Ni3FeSe8 [C2/m]; r2SCAN+rVV10; nearest neighbours (Ni–Se) 2.37 Å; nearest neighbours (Fe–Se) 2.39 Å
Sr2Sn [Pnma], free holes; HSE06+SOC; Seebeck coefficient at 300 K (doping 1e+18 per cm³) 429 μV/K; Seebeck coefficient at 300 K (doping 1e+19 per cm³) 238 μV/K; Seebeck coefficient at 300 K (doping 1e+20 per cm³) 91 μV/K; Seebeck coefficient at 300 K (doping 1e+21 per cm³) 13 μV/K
α-cristobalite germania, under biaxial strain of +2.4% in the (100) plane; MACE-MPA-0+D3(BJ) (machine-learned potential); volume 16 Å³/atom; vs experimental value: unstrained GeO2 (P42/mnm): volume 9.26 Å³/atom (diffraction)
Y6WO12 [R-3], F_O center, 18f site at (0.03, 0.22, 0.4); r2SCAN with HSE06 band edges; transition level above valence band (+1/0) 3.73 eV; transition level below conduction band (+1/0) 0.80 eV
PdCuSn [I4mm]; r2SCAN; states at the Fermi level per eV per atom of its element (Pd 4d) 0.15; states at the Fermi level per eV per atom of its element (Cu 3d) 0.094; states at the Fermi level per eV per atom of its element (Sn 5s) 0.087; states at the Fermi level per eV per atom of its element (Sn 5p) 0.37
Rb2HgNiF6 [Fm-3m]; r2SCAN+U; volume 16 Å³/atom
AgCuNiF6 [P-31c]; r2SCAN+U; calculated band gap 0.4 eV
LiNpVO6 [P-1]; r2SCAN+U; volume 14 Å³/atom
orthorhombic vanadium(IV) oxide sulfate, calculated at 300 K; r2SCAN+U; median free path (heat carriers) 13 nm; median speed (heat carriers) 3.3 km/s; median lifetime (heat carriers) 3.6 ps
baddeleyite-type hafnia, Al_Hf–Si_Hf center; PBE0; binding energy (positive if they attract) (Al_Hf(0) + Si_Hf(0) → Al_Hf–Si_Hf(0)) 0.99 eV; binding energy (positive if they attract) (Al_Hf(-1) + Si_Hf(0) → Al_Hf–Si_Hf(-1)) 0.84 eV
Ca2RuIrO6 [C2/m]; r2SCAN; shear modulus 86.9 GPa; Young's modulus 224 GPa; Poisson ratio 0.29; density 6.94 g/cm³; hydrostatic bulk modulus 174 GPa; universal anisotropy index 0.62
ScAlN2 [Pmc21], interstitial Al, in the growth that favours it most; r2SCAN with HSE06 band edges (remark: further charges may be stable); formation energy with Fermi level in mid gap 2.02 eV
PbCa3O4 [Pm-3m]; HSE06; bulk modulus 103 GPa
LaTa4N6 [Cmcm]; r2SCAN; plasma frequency 2.88 eV; rms Fermi velocity 4.47 ×10⁵ m/s; resistivity times mean free path 30.2 ×10⁻¹⁶ Ω m²; lowest plasma frequency 1.28 eV; highest plasma frequency 4.65 eV; resistivity times mean free path along best axis 12.5 ×10⁻¹⁶ Ω m²
Zn2In3Ga4 [C2/m]; r2SCAN; electrons per atom (filled shells, Zn 3d) 9.9; band centre from the Fermi level (filled shells, Zn 3d) -7.75 eV; electrons per atom (filled shells, In 5s) 1.3; band centre from the Fermi level (filled shells, In 5s) -4.60 eV; electrons per atom (filled shells, In 5p) 1.8; band centre from the Fermi level (filled shells, In 5p) -3.90 eV
La2TiIr4Ge3 [P-4m2]; r2SCAN; plasma frequency 2.75 eV; rms Fermi velocity 3.34 ×10⁵ m/s; resistivity times mean free path 23.2 ×10⁻¹⁶ Ω m²; lowest plasma frequency 1.67 eV; highest plasma frequency 3.16 eV; resistivity times mean free path along best axis 17.8 ×10⁻¹⁶ Ω m²
Pt5PbSi [P4/mmm], As_Si center, site fraction 1/4; MACE-MPA-0 (machine-learned potential); substitution energy 1.6 eV
Ag2TaSbO6(011) surface [Imm2]; r2SCAN (remark: perhaps lowered by a distortion); surface energy 1.1 J/m2
Ti4CN [Cmmm]; HSE06; calculated band gap 0.0 eV
SrZnAs2O7 [P2_1/c]; r2SCAN; hole mass (at 3° from [10−1]) 11 m_e; hole mass (along b) 12 m_e; hole mass (at 21° from the normal to the bc plane) 25 m_e
La3RhZn [C2/m]; r2SCAN; electrons per atom (filled shells, Zn 3d) 9.9; band centre from the Fermi level (filled shells, Zn 3d) -7.02 eV
CdI2-type TiCl2 [P-3m1]; r2SCAN+U+rVV10; mean electron effective mass 6.10 m_e
dittmarite-type NH4CoPO4·H2O(110) surface, top layer H, then half a layer of H, O and O, from the bulk band edges; HSE06; surface electron affinity 1.2 eV
Hf2Ni2Ir4B [I4/mmm]; r2SCAN; formation energy -0.8 eV/atom